Simulation summary

## BeO(10-10) on Mg2NF(101), fit 2
r2SCAN+rVV10 with HSE06 band edges results
band offset VBM(BeO) − VBM(Mg2NF): -2.66 eV
band offset CBM(BeO) − CBM(Mg2NF): 3.27 eV

## tetragonal YNi2Sn2 (I4/mmm)
r2SCAN results
enthalpy of formation: -0.44 eV atom⁻¹

## cubic Cs4CaMn3F12 (Im-3m)
r2SCAN+U results
volume per atom: 16.8 Å^3/atom

## tetragonal Sc2Mg2Rh (I4/mmm)
r2SCAN results
minimum Sc–Rh interatomic distance: 2.78 angstrom
minimum Mg–Mg interatomic distance: 3.10 angstrom

## rhombohedral ordered PbZr0.5Ti0.5O3 (R3m), antisite zirconium on the titanium sublattice, growth conditions giving the lowest defect formation energy
r2SCAN with HSE06 band edges results
formation energy with the Fermi level at midgap: 0.05 eV

## orthorhombic Na2BeS2 (Ibam)
optB88-vdW results
remark: doubtful: it includes the strain energy of another functional's geometry
enthalpy of formation: -1.30 eV atom⁻¹

## tetragonal CeRu2P2 (I4/mmm)
r2SCAN results
logarithmic derivative of the magnetic moment with respect to volume: 3.01
bulk modulus of elasticity: 127 GPa

## amorphous Si–Sr–O (23.4 at.% Si, 14.9 at.% Sr and 61.7 at.% O)
r2SCAN+rVV10 results
remark: a learned potential made the glass
vibrational specific heat (harmonic, T = 100 K): 0.250 kJ/(kg K)
vibrational specific heat (harmonic, T = 150 K): 0.359 kJ/(kg K)
vibrational specific heat (harmonic, T = 200 K): 0.444 kJ/(kg K)
vibrational specific heat (harmonic, T = 250 K): 0.512 kJ/(kg K)
vibrational specific heat (harmonic, T = 300 K): 0.567 kJ/(kg K)
vibrational specific heat (harmonic, T = 400 K): 0.648 kJ/(kg K)

## tetragonal BaCl2F8 (I-4)
r2SCAN results
ΔE_hull: 0.0 meV per atom
crystal binding energy relative to isolated atoms: 2.71 eV atom⁻¹
density ρ: 3.45 g/cm3

## Mn5Ge3 (I4/mcm)
r2SCAN results
Mn 3d orbital occupancy per atom: 5.7
band center ε_3d − EF of occupied Mn states: -2.71 eV
Ge 4s orbital occupancy per atom: 1.5
band center ε_4s − EF of occupied Ge states: -9.28 eV
Ge 4p orbital occupancy per atom: 3.4
band center ε_4p − EF of occupied Ge states: -3.72 eV

## trigonal AgZnRhF6 (P-31c)
r2SCAN results
ΔE_hull: 19 meV per atom
crystal binding energy relative to isolated atoms: 3.60 eV atom⁻¹
density ρ: 5.13 g/cm3

## cubic Cs2NaAlF6, (001) in-plane biaxial strain of +2%
r2SCAN results
volume per atom: 16.1 Å^3/atom
experiment: unstrained Cs2NaAlF6 (R-3m): volume 16.42 Å³/atom (diffraction)